Computed values

HSE06 gives cubic ZnS(110) covered by tetragonal CuAlSe2(110) a valence band step from ZnS to CuAlSe2 of 1.16 eV. r2SCAN gives V4AlC2P (space group P-6m2) an Im ε_inter at ħω = 3 eV of 15 and an Im ε_inter at ħω = 5 eV of 14. r2SCAN+U gives rhombohedral cobalt hexafluorosilicate (CoSiF6) (space group R-3, #148) a fluorine electric field gradient (Vzz) of 14.5 ×10²¹ V/m² and a ηQ(F) of 0.16. r2SCAN+rVV10 gives orthorhombic (H3O)F (space group Pnma, #62) a V/N of 7.2 A^3/atom. In the lab, it shows a volume of 8.03 Å³/atom (diffraction). rVV10 predicts that C6H8P2 (space group P21/c) (remark: doubtful) has a hole effective mass (harmonic mean over directions) of 0.502 m₀. r2SCAN+rVV10 gives Fr4CdBi2 (space group R-3m) an energy offset between the first and second valence bands of 0.28 eV. r2SCAN gives orthorhombic Nb3B4 (space group Immm, #71) (at a temperature of 600 K) (remark: metallic, and in good metals electrons carry most of the heat; by r2SCAN, their part is 74 W/(m K) at 300 K; the lattice part leaves out scattering by electrons, so may be too high) a phonon thermal conductivity of 33 W/mK, a κL (isotopically pure) of 34 W/mK, a lattice thermal conductivity at a crystallite size of 100 nm of 20 W/mK, a phononic thermal diffusivity of 9.1 mm²/s, a heat capacity at constant volume (Cv) of 3.58 MJ/(m³ K) and a heat-capacity-weighted phonon–phonon linewidth in per cent of frequency of 0.85. r2SCAN predicts that orthorhombic Sr2TaN3 (space group Cmc2_1, #36) has a hole effective mass along [001] of 3.2 m₀, an a-axis hole mass mh,a of 3.7 m₀ and a hole effective mass along the b axis of 7.7 m₀. r2SCAN+rVV10 predicts that orthorhombic BaHgGeSe4 (space group Ama2, #40) has a shortest Ge–Se bond length of 2.32 angstrom, a shortest Hg–Se bond length of 2.55 angstrom and a shortest Ba–Se bond length of 3.32 angstrom. r2SCAN gives orthorhombic NbMoB2 (space group Pmc2_1, #26) a real dielectric function ε1(633 nm) of 3.3 and an optical dielectric constant (imaginary part, 633 nm) of 18. r2SCAN+rVV10 gives orthorhombic SrPdBi3 (space group Pmn2_1, #31) a CIE L* of 78, a colour parameter a* of 1, a CIELAB b* (+ yellow, − blue) of 1 and a chroma C* of 1. r2SCAN gives a rhombohedral LaCuO3(10-17) slab (remark: may be polar) a surface energy γ of 1.40 J/m2. r2SCAN gives monoclinic Sc6P3SeS2 (space group C2/m, #12) an Im ε_inter at ħω = 0.5 eV of 3.4, an Im ε_inter at ħω = 0.75 eV of 2.9, an Im ε_inter at ħω = 1 eV of 6.3, an Im ε_inter at ħω = 1.25 eV of 3.0, an Im ε_inter at ħω = 1.5 eV of 2.2 and an Im ε_inter at ħω = 2 eV of 4.1. r2SCAN gives monoclinic Cu3TaTeSe2S (space group Cm, #8) (remark: signs depend on the cell's orientation) a piezoelectric modulus d31 of -2.7 pC/N, a piezoelectric modulus d32 of 3.1 pC/N, a piezoelectric modulus d33 of 0.3 pC/N and a piezoelectric modulus d35 of 0.7 pC/N. r2SCAN predicts that orthorhombic ordered W0.5Mo0.5Pt (space group Pmm2, #25) has a density of states at the Fermi level with spin-orbit coupling of 0.66 per eV per atom. r2SCAN predicts that monoclinic Ag4Au2Bi3 (space group C2/m, #12) has an energy width ΔE of the hyperbolic window of 0.00 eV and a ⟨ε2^inter⟩ (800–2500 nm) of 48. PBEsol predicts that rhombohedral Li4NCl (space group R-3m, #166) ((0001) plane strained biaxially by +1%, remaining dimensions unchanged) (remark: doubtful) has a hole effective mass (harmonic mean over directions) of 0.960 m₀. r2SCAN predicts that monoclinic LiLu2RuO6 (space group P2_1/c, #14) has a V/N of 10.9 A^3/atom. r2SCAN gives orthorhombic magnesium germanium nitride a density of 4.42 g/cm³, a decomposition energy (negative if stable) of -255 meV/atom and a cohesive energy of 4.53 eV per atom. Experimentally, MgGeN2 (Pna21) has a density of 4.41 g/cm³ (X-ray density, X-ray powder diffraction). PBEsol gives cubic nickel disilicide (NiSi2) (space group Fm-3m, #225) (uniaxial strain ∥ [110]: +3%, transverse dimensions constant) a lowest zone-centre optic mode frequency (negative when imaginary) of 277.0 cm-1, an e-ph coupling constant of 0.289 and an electron mean free path at room temperature of 12.48 nm. AM05 predicts that a neutral Zn vacancy (VZn) (site 1 of 5) in trigonal CdZn5S5Te (space group P3m1, #156) (periodic cell with 36 atoms) has a calculated largest eigenvalue gap in the neighborhood of the Fermi level of 1.079 eV and a calculated highest occupied to lowest unoccupied eigenvalue gap of 0.000 eV. r2SCAN gives orthorhombic Sr2Pt3Au4 (space group Fmmm, #69) a reflectance at 450 nm of 54 %, a reflectance at 550 nm of 56 %, a reflectance at 633 nm of 57 % and a reflectance at 650 nm of 57 %. r2SCAN+SOC predicts that orthorhombic SrCaIr4Ge4 (space group Cmmm, #65) has an E_f of -0.70 eV per atom. r2SCAN gives triclinic LiSrHg2F8 (space group P-1, #2) a shortest Li–F bond length of 1.89 angstrom, a shortest Hg–F bond length of 2.15 angstrom and a shortest Sr–F bond length of 2.44 angstrom. PET-OMat-S (machine-learned potential) gives a Bi substitutional on S (BiS) (site 3 of 4) in monoclinic HfZr2TaS8 (space group C2/m, #12) (substituted fraction x = 1/16) (remark: doubtful: it includes the strain energy of another functional's geometry) an energy of substitution of 2.94 eV. DD-RSH-CAM predicts that N on Se's site in Y3CuGeSe7 (space group P63) (site 6c at 0.09 0.57 0.75) has an acceptor ionization energy (-1/0) of 0.56 eV and a (-1/0) acceptor level below the conduction band of 1.76 eV. r2SCAN predicts that tetragonal Ti3Ni4Bi4 (space group I-42m, #121) has an average QTAIM charge of Ti of 1.36 e, an average QTAIM charge of Ni of -0.74 e and an average QTAIM charge of Bi of -0.28 e. r2SCAN predicts that cubic Ba3CaPd (space group Pm-3m, #221) has a shear modulus of 9.8 GPa, a Young's modulus (Y) of 24.7 GPa, a Poisson ratio (ν) of 0.26, a density of 3.66 g/cm³, a bulk modulus B of 17.0 GPa and a universal anisotropy factor AU of 0.00. r2SCAN+rVV10 predicts that monoclinic InAsS (space group P2_1/m, #11) (at a temperature of 300 K) has a cubic force at classical thermal amplitudes (% of harmonic) of 18, a percent of heat-carrying phonon scattering due to four-phonon processes of 30 and a coherence contribution to lattice thermal conductivity in percent of 12. r2SCAN predicts that chalcopyrite silver gallium sulfide (biaxially strained by -3% in the (110) plane) has a lowest zone-centre optic mode frequency (negative when imaginary) of 24.54 cm-1. r2SCAN predicts that a tetragonal CaYPt4Si4(0 0 1) slab (space group P4mm, #99) (Ca termination above Pt and, on the other side, Si termination above 2 Pt, Si and Y) has a mean surface excess energy per unit area of 1.38 J/m2 and a mean surface stress (fxx + fyy)/2 (tension positive) of -0.1 N/m. r2SCAN+rVV10 gives a neutral Mn vacancy (13-fold site) in Mn6BGe2 (space group P-62m) (27-atom cell, from the pure elements) (remark: doubtful: it includes the strain energy of another functional's geometry) a ΔEf of 1.59 eV.